DFT results

CuCsClI (P4/mmm, No. 123) by PET-OMAD-S (machine-learned potential) => bulk modulus 17 GPa
cadmium polonide (F-43m, No. 216) by r²SCAN+rVV10 => bulk modulus 37 GPa
TiCuAl2 (P4/mmm) by PET-MAD-S 1.6 (machine-learned potential) => bulk modulus 118 GPa
NbRu2Al (Fm-3m, No. 225), at 12 GPa by DFT-PBEsol => bulk modulus 302 GPa
InB3N4 (P-43m, No. 215) by DFT-PBEsol => bulk modulus 278 GPa
Li4BrCl3 (Pm-3m) by DFT-PBEsol => bulk modulus 33 GPa
OsPBi (Pmn2_1, No. 31) by PET-MAD-S 1.6 (machine-learned potential) => bulk modulus 147 GPa
SrTiAs2O6 (R-3, No. 148) by DFT-r2SCAN => bulk modulus 83 GPa
BaBe2P2 (I4/mmm) by DFT-r2SCAN => bulk modulus 71 GPa
columbium (Im-3m, No. 229) by DFT-r2SCAN => bulk modulus 176 GPa; vs measured: bulk modulus = 170.2 GPa (bcc)
Sc2AlN3 (I4/mmm, No. 139) by DFT-PBEsol => bulk modulus 218 GPa
RuIrGeV (P4mm, No. 99) by MACE-MPA-0 (machine-learned potential) => bulk modulus 232 GPa
InAlN2 (P3m1) by DFT-PBEsol => bulk modulus 162 GPa
ordered Ga0.5Al0.5P (P3m1, No. 156), -1% uniaxial strain along [0001] by DFT-PBEsol => bulk modulus 88 GPa
ordered Cd0.5Zn0.5S (P-4m2, No. 115) by DFT-PBEsol => bulk modulus 70 GPa
KAs (P2_12_12_1, No. 19) by r²SCAN+rVV10 => bulk modulus 20 GPa
titanium orthosilicate (I-4m2, No. 119) by MACE-MPA-0 (machine-learned potential) (remark: doubtful: the cell's symmetry or starting geometry may have kept it from a lower structure) => bulk modulus 105 GPa
Zr5Pb3Se (P63/mcm) by DFT-r2SCAN => bulk modulus 110 GPa
TaMo2 (I4/mmm, No. 139) by DFT-PBEsol => bulk modulus 260 GPa
Cu4Zn3 (C2/m, No. 12) by DFT-r2SCAN => bulk modulus 138 GPa
Sc2SbS (R-3m, No. 166) by DFT-PBE => bulk modulus 79 GPa
WC-type niobium(III) nitride by DFT-PBEsol => bulk modulus 339 GPa; vs measured: NbN (hexagonal epsilon-NbN, P63/mmc): bulk modulus = 373.3 GPa (ceramic, 300 K, ultrasonic interferometry)
rock-salt potassium fluoride by DFT-PBE => bulk modulus 30 GPa; vs measured: bulk modulus = 30.5 GPa
Ti3HC2O2 (P-3m1) by DFT-PBE => bulk modulus 221 GPa
Rb3AuSn4 (Pmmn) by r²SCAN+rVV10 => bulk modulus 18 GPa
Ba2WTeO8 (I-4, No. 82) by DFT-PBEsol => bulk modulus 62 GPa
SrAgTeF (P4/nmm) by PET-OMAD-S (machine-learned potential) => bulk modulus 51 GPa
beryllium telluride (F-43m, No. 216), at 4 GPa by DFT (LDA) => bulk modulus 80 GPa; vs measured: BeTe (zinc blende (B3), F-43m) at ambient pressure: bulk modulus = 66.8 GPa (powder, 300 K)
Ga3BAs4 (P-43m, No. 215) by PET-OMAD-S (machine-learned potential) => bulk modulus 75 GPa
hexagonal molybdenum monophosphide, at 6 GPa by DFT-PBEsol => bulk modulus 264 GPa; vs measured: MoP (WC-type hexagonal, P-6m2): bulk modulus = 213 GPa (powder, 300 K, high-pressure synchrotron XRD)
RhRu3 (P-6m2, No. 187) by DFT-PBEsol => bulk modulus 333 GPa
RaZrO3 (Pm-3m) by DFT-r2SCAN => bulk modulus 160 GPa